Simulation summary

Q: What does r2SCAN+rVV10 give for the CoSi2(111)–Pb(111) interface?
A: The work of separation is 1.67 J/m², the work of adhesion (at most twice the metal's surface energy) is 0.93 J/m², the contact angle is 0 degrees and the spacing is 2.67 Å.

Task: estimate the r2SCAN with HSE06 band edges result for an erbium substitutional on silver in triclinic silver dimolybdate (site 2i at 0.23 0.73 0.54) (remark: further charges may be stable).
Answer: zero phonon line (hole capture at charge +1) 2.15 eV, relaxation energy (hole capture at charge +1) 0.61 eV, mean phonon energy (hole capture at charge +1) 73 meV, classical barrier to nonradiative capture (hole capture at charge +1) 0.98 eV, emission peak if radiative (hole capture at charge +1) 1.54 eV and emission width at 300 K (hole capture at charge +1) 0.53 eV

Q: What does r2SCAN with HSE06 band edges give for interstitial Cl in Tm4O4(BO3)Cl (P21/c)?
A: The unpaired electrons (charge +1) is 0.00, the unpaired electrons (charge 0) is 1 and the unpaired electrons (charge -1) is 0.00.

Task: estimate the r²SCAN result for tetragonal Na5Er4Si4O16F (I-4) (remark: signs depend on the cell's orientation).
Answer: ions' part of the Pockels coefficient (r63) 0.21 pm/V, ions' part of the Pockels coefficient (r41) 0.20 pm/V and ions' part of the Pockels coefficient (r51) -0.02 pm/V

Task: estimate the MACE-MPA-0+D3(BJ) (machine-learned potential) result for tetragonal ordered MgSn0.5Si0.5N2 (I-4) (-1.5% biaxial strain in the (001) plane).
Answer: energy relative to the unstrained cell 2.720 meV/atom and mean in-plane stress, positive in tension -2.385 GPa

Task: estimate the r2SCAN-L result for rhombohedral ordered Cd0.75Hg0.25SbAs (R3m) (+4.5% biaxial strain in the (0001) plane, other dimensions held) (remark: doubtful).
Answer: energy relative to the unstrained cell 17.90 meV/atom

Q: What does r²SCAN give for LaScS3 (Cmcm) (on the lattice of LaYS3)?
A: The lowest optical phonon at the zone centre (negative if imaginary) is 67.18 cm⁻¹, the mean electronic relative permittivity is 7.064 and the long-wavelength refractive index (mean over directions) is 2.658.

Task: estimate the r²SCAN result for tetragonal TmAgS2 (I41md).
Answer: nearest neighbours (Tm–S) 2.67 Å and nearest neighbours (Ag–S) 2.68 Å

Task: estimate the r²SCAN result for Ruddlesden-Popper distrontium iridium tetroxide.
Answer: states at the Fermi level 0.34 per eV per atom

Task: estimate the RPA, on the same equation result for A15 Nb3Ir.
Answer: energy given off on taking up H2 by the RPA 0.34 eV per molecule

Q: What does r²SCAN give for hexagonal Ti6IrTe2 (P-62m)?
A: The width of hyperbolic range is 0.00 eV and the mean interband ε2 from 800 to 2500 nm is 41.

Task: estimate the r2SCAN+rVV10 result for orthorhombic AuInSnSe3 (Cmcm).
Answer: mean phonon frequency (Au) 74 cm-1, mean phonon frequency (In) 108 cm-1, mean phonon frequency (Sn) 85 cm-1 and mean phonon frequency (Se) 140 cm-1

Task: estimate the r2SCAN+rVV10 with HSE06 band edges result for a magnesium substitutional on arsenic in monoclinic arsenic tritelluride (site 4i at 0.29 0 0.86, in the growth that favours it most).
Answer: formation energy with Fermi level at valence band top (charge +1) 1.02 eV, formation energy with Fermi level at valence band top (charge 0) 0.77 eV and formation energy with Fermi level at valence band top (charge -1) 0.77 eV

Task: estimate the r2SCAN+rVV10 with HSE06 band edges result for a film of cubic LiAlGe(110) on tetragonal CuGaS2(110).
Answer: valence offset (film less substrate) 1.05 eV and conduction offset (film less substrate) -0.806 eV

Task: estimate the r²SCAN result for orthorhombic Mg3Rh3In2 (Pmmm).
Answer: reflectance (450 nm) 41 %, reflectance (550 nm) 51 %, reflectance (633 nm) 58 % and reflectance (650 nm) 58 %

Task: estimate the r²SCAN result for monoclinic ordered Sr0.25Ca0.75HfO3 (Pm).
Answer: shear modulus 99.1 GPa, Young's modulus 249 GPa, Poisson ratio 0.25, density 7.14 g/cm³, hydrostatic bulk modulus 168 GPa and universal anisotropy index 0.06

Q: What does HSE give for the cubic ordered Hg0.25Cd0.75Te (1 0 0) surface (P-43m) (outermost layer Cd (out of HgCd), subsurface 2 Te, from the bulk band edges)?
A: The surface electron affinity is 4.31 eV.

Task: estimate the r2SCAN+rVV10 result for cubic Cs2NaNbI6 (Fm-3m).
Answer: sizes of spin moments (with spin-orbit coupling, Nb) 1.45 μB

Q: What does rMS-RPBEl give for tetragonal ordered Hf2Mo0.5W0.5Pb (P4/mmm) (+2% biaxial strain in the (100) plane)?
A: The density of states within about 0.2 eV of the Fermi level is 0.500 states/eV per atom.

Q: What does r2SCAN shifted to the HSE06 gap give for tetragonal cobalt thiogallate (I-42m)?
A: The refractive index at 589 nm (across c) is 2.39 and the refractive index at 589 nm (along c) is 2.50.

Task: estimate the LDA result for Hg substituting for Zn (site 2 of 6) in CdZn6S7 (R3m) (1 in 18) (remark: doubtful: it includes the strain energy of another functional's geometry).
Answer: substitution energy 1.12 eV

Q: What does Boltzmann equation in r2SCAN+rVV10 give for monoclinic CaGeTe2 (Pm)?
A: The share of the lattice thermal conductivity that is tunnelling between modes at 300 K by the Boltzmann equation in r2SCAN is 1.45 %, the ratio of the best direction's lattice thermal conductivity to the worst's at 300 K by the Boltzmann equation in r2SCAN is 1.79, the lattice thermal conductivity in its worst direction at 300 K by the Boltzmann equation in r2SCAN is 2.94 W/(m K), the mean width of the phonons, as a share of their frequency, at 300 K by the Boltzmann equation in r2SCAN is 1.61 % and the mean lattice thermal conductivity in r2SCAN with dispersion forces at 300 K is 3.97 W/(m K).

Q: What does rVV10 give for triclinic C4H12F4O2Se2Sn2 (P-1) (at 1.5 GPa)?
A: The mean electron effective mass is 1.35 m_e.

Q: What does optB88-vdW give for cubic GaV4S8 (F-43m)?
A: The volume is 17.7 Å³/atom.
Experimentally, GaV4S8 (F-43m) has a volume of 17.34 Å³/atom (diffraction).